Calculations on amorphous Cu₅₈Zr₄₂ with r2SCAN (remark: a learned potential made the glass) yield a vibrational entropy at 300 K of 4.41 k_B per atom and a zero-point energy of 27.4 meV/atom.

Calculations on Ba₂Fe₂O₅ (Imma, No. 74) with r2SCAN+U yield a vibrational entropy (50 K) of 18.0 J/(mol K), a vibrational entropy (100 K) of 63.9 J/(mol K), a vibrational entropy (200 K) of 154.8 J/(mol K), a vibrational entropy (298 K) of 224.1 J/(mol K), a vibrational entropy (600 K) of 366.3 J/(mol K) and a vibrational entropy (1000 K) of 477.9 J/(mol K).

With r2SCAN, we obtain for VAu₅ (Cmmm, No. 65) an energy above hull of 39 meV/atom, a cohesive energy of 3.68 eV/atom, a states at Fermi level of 0.36 per eV per atom, an unenhanced Sommerfeld coefficient of 5.04 mJ/(mol K²), a density of 16.64 g/cm³ and a formation energy with spin-orbit coupling of -0.061 eV/atom.

With PBEsol+DMFT, we obtain for VPtGe (P2₁/m, No. 11) an electronic heat capacity coefficient γ of 4.731 mJ/(mol K²).

Calculations on TiIr₂In(110) (P4/mmm, No. 123) (thickness t = 4.2 Å) with PBEsol+DMFT yield an electronic heat capacity coefficient γ of 6.160 mJ/(mol K²).

In the lab, Ca2SiO4 (P21/c) shows a standard entropy of 127.6 J/(mol K) (298.15 K, evaluated compilation). In the lab, Ca2SiO4 (β, P21/c) shows a linear thermal expansion coefficient of 14.36 10⁻⁶/K (298 to 1273 K). In the lab, Ca2SiO4 (γ, Pnma) shows a heat capacity of 30.27 cal/(mol K) (298 K). Calculations on K2NiF4-type Ca₂SiO₄ with PBEsol yield a lowest optical phonon at the zone centre (negative if imaginary) of 193.2 cm⁻¹, a mean linear thermal expansion coefficient at 300 K of 9.939 10⁻⁶/K, a mean Grüneisen parameter at 300 K of 1.709, a heat capacity at constant pressure at 300 K of 130.83 J/(mol K) and an entropy at 298.15 K of 115.08 J/(mol K).

With r2SCAN, we obtain for DyAgSb₂ (P4/nmm, No. 129) (remark: 4f levels left out) an energy above hull of 0.0 meV/atom, a states at Fermi level of 0.28 per eV per atom, an unenhanced Sommerfeld coefficient of 2.68 mJ/(mol K²), a density of 8.74 g/cm³ and a formation energy with spin-orbit coupling of -0.704 eV/atom.

As measured, ScAl2 (Fd-3m) has a density of 3.017 g/cm³ (X-ray density). Calculations on ScAl2 (P63/mmc) with r2SCAN yield an energy above hull of 6 meV/atom, a cohesive energy of 4.26 eV/atom, a states at Fermi level of 0.56 per eV per atom, an unenhanced Sommerfeld coefficient of 3.96 mJ/(mol K²) and a density of 3.05 g/cm³.

Calculations on LaRh₂Zn₂ (I4/mmm, No. 139) with r2SCAN yield an energy above hull of 76 meV/atom, a cohesive energy of 4.14 eV/atom, a states at Fermi level of 0.35 per eV per atom, an unenhanced Sommerfeld coefficient of 4.10 mJ/(mol K²) and a density of 8.57 g/cm³.

Calculations on L12 TiIr₃ (2 GPa) with PBEsol+DMFT yield an electronic heat capacity coefficient γ of 6.892 mJ/(mol K²).

With r2SCAN, we obtain for Ca2Pd7 (R-3m) an energy above hull of 0.0 meV/atom, a cohesive energy of 4.16 eV/atom, a states at Fermi level of 0.77 per eV per atom, an unenhanced Sommerfeld coefficient of 16.29 mJ/(mol K²) and a density of 8.38 g/cm³.

Calculations on MnPt5Sn (P4/mmm) with r2SCAN yield an energy above hull of 34 meV/atom, a cohesive energy of 5.44 eV/atom, a states at Fermi level of 0.51 per eV per atom, an unenhanced Sommerfeld coefficient of 8.47 mJ/(mol K²), a density of 16.19 g/cm³ and a formation energy with spin-orbit coupling of -0.426 eV/atom.

Calculations on MgCo₃MnO₈ (C2, No. 5) with r2SCAN+U yield a vibrational entropy (50 K) of 5 J/(mol K), a vibrational entropy (100 K) of 26 J/(mol K), a vibrational entropy (200 K) of 95 J/(mol K), a vibrational entropy (298 K) of 170 J/(mol K), a vibrational entropy (600 K) of 352 J/(mol K) and a vibrational entropy (1000 K) of 508 J/(mol K).

Experimentally, NiSe2 (Pa-3) has a Sommerfeld coefficient of 8.49 mJ/(mol K²) (by heat capacity). Calculations on NiSe₂ (Pbca, No. 61) with PBEsol+DMFT yield an electronic heat capacity coefficient γ of 7.125 mJ/(mol K²).

In experiments on ZnCr2O4 (Fd-3m), the heat capacity is 128.6 J/(mol K) (powder, 298.15 K, DSC). Calculations on zincochromite (ZnCr₂O₄) with r2SCAN, quasi-harmonic to first order, at constant pressure, with the electrons' part, if any yield a heat capacity at constant pressure at 300 K by r2SCAN of 128.1 J/(mol K).

With PBEsol+DMFT, we obtain for HfTi₃P₂ (I4mm, No. 107) an electronic heat capacity coefficient γ of 9.036 mJ/(mol K²).